Calculated properties

According to PBEsol+DMFT, Nb<sub>2</sub>RuPt<sub>3</sub>Si<sub>4</sub> (P-4m2, no. 115) (15 GPa) has a linear specific heat coefficient γ of 16.31 mJ/(mol K²).

According to PBEsol+DMFT, tetragonal VIr (strained +3.6% in shear between [110] and [001]) has a linear specific heat coefficient γ of 6.684 mJ/(mol K²).

At the PBEsol+DMFT level, AlB2-type niobium diboride (NbB2) (P6/mmm, no. 191) shows a linear specific heat coefficient γ of 2.559 mJ/(mol K²). As measured, it has a Sommerfeld coefficient of 2.22 mJ/(mol K²) (roughly, below 10 K, by relaxation calorimetry, on a polycrystal).

At the PBEsol+DMFT level, a (100)-oriented surface of IrCo<sub>4</sub> (I4/m, no. 87) (film 8.4 angstroms in thickness) shows a linear specific heat coefficient γ of 85.25 mJ/(mol K²).